Computed values

[HSE06+D3] dolomite calcium magnesium dicarbonate: isotropic shear modulus = 49.7 GPa, E (polycrystalline average) = 128 GPa, orientation-averaged Poisson's ratio = 0.289, C11 = 218 GPa, C12 = 73.4 GPa, C13 = 63.0 GPa; vs observed: shear modulus = 45.7 GPa (295 K, Voigt-Reuss-Hill average of measured elastic constants), Young's modulus = 116.6 GPa (dolomite), Poisson's ratio = 0.295 (dolomite), C11 = 205 GPa (ultrasonic), C12 = 71 GPa (ultrasonic), C13 = 59 GPa (Brillouin scattering)
[BEEF-vdW] brucite Mg(OH)2 (P-3m1): isotropic shear modulus = 25.8 GPa, E (polycrystalline average) = 60.6 GPa, orientation-averaged Poisson's ratio = 0.176, C11 = 137 GPa, C12 = 37.7 GPa, C13 = 5.3 GPa; vs observed: shear modulus = 33.4 GPa (Brillouin elastic constants), C11 = 156.7 GPa (brucite, trigonal, single crystal, 300 K, Brillouin scattering), C12 = 44.4 GPa (brucite (CdI2-type, trigonal), single crystal, 300 K, Brillouin spectroscopy), C13 = 12 GPa (brucite, trigonal, single crystal, 300 K, Brillouin scattering)
[PBE+D3] frankdicksonite (barium difluoride): isotropic shear modulus = 24.3 GPa, E (polycrystalline average) = 63.7 GPa, orientation-averaged Poisson's ratio = 0.313, C11 = 89.7 GPa, C12 = 40.1 GPa, C13 = 40.1 GPa; vs observed: shear modulus = 25.5 GPa (298 K, Hill average of single-crystal elastic constants, ultrasonic), Young's modulus = 65 GPa (cubic, polycrystal, 293 K), Poisson's ratio = 0.31 (fluorite), C11 = 89.1 GPa (single crystal, 300 K, adiabatic), C12 = 40 GPa (300 K)
[LAK] hcp zinc metal: isotropic shear modulus = 44.1 GPa, E (polycrystalline average) = 111 GPa, orientation-averaged Poisson's ratio = 0.259, C11 = 175 GPa, C12 = 33.1 GPa; vs observed: shear modulus = 37.9 GPa, Young's modulus = 97 GPa (hcp, commercial purity), Poisson's ratio = 0.25 (298 K), C11 = 161 GPa (hcp), C12 = 34.2 GPa (single crystal, 298 K, adiabatic)
[DFT (PBEsol)] rock-salt sodium fluoride: isotropic shear modulus = 31.7 GPa, E (polycrystalline average) = 78.1 GPa, orientation-averaged Poisson's ratio = 0.233, C11 = 102 GPa, C12 = 22.1 GPa, C13 = 22.1 GPa; vs observed: shear modulus = 30.7 GPa, Young's modulus = 77 GPa (cubic, 293 K, polycrystal average from single-crystal data), Poisson's ratio = 0.24 (cubic, 293 K, polycrystal average from single-crystal data), C11 = 97 GPa (cubic, single crystal, 298 K), C12 = 24.2 GPa (cubic, single crystal, 298 K)
[revTPSS] diaspore (aluminium oxide hydroxide): isotropic shear modulus = 114 GPa, E (polycrystalline average) = 273 GPa, orientation-averaged Poisson's ratio = 0.199, C11 = 326 GPa, C12 = 91.6 GPa, C13 = 75.5 GPa; vs observed: shear modulus = 117.2 GPa (by Brillouin spectroscopy, on a single crystal)
[DFT (PBEsol)] perovskite NaOsO3: isotropic shear modulus = 93.2 GPa, E (polycrystalline average) = 234 GPa, orientation-averaged Poisson's ratio = 0.257, C11 = 282 GPa, C12 = 70.4 GPa, C13 = 146 GPa
[r2SCAN+D4] rock-salt rubidium chloride: isotropic shear modulus = 8.50 GPa, E (polycrystalline average) = 21.9 GPa, orientation-averaged Poisson's ratio = 0.290, C11 = 42.4 GPa, C12 = 4.9 GPa, C13 = 4.9 GPa; vs observed: shear modulus = 7.8 GPa, Young's modulus = 19.73 GPa (NaCl structure, polycrystal, 298 K, Voigt-Reuss-Hill average of single-crystal constants, from single-crystal elastic constants), Poisson's ratio = 0.268 (298.15 K), C11 = 36.45 GPa (rock salt, single crystal), C12 = 6.3 GPa (rocksalt)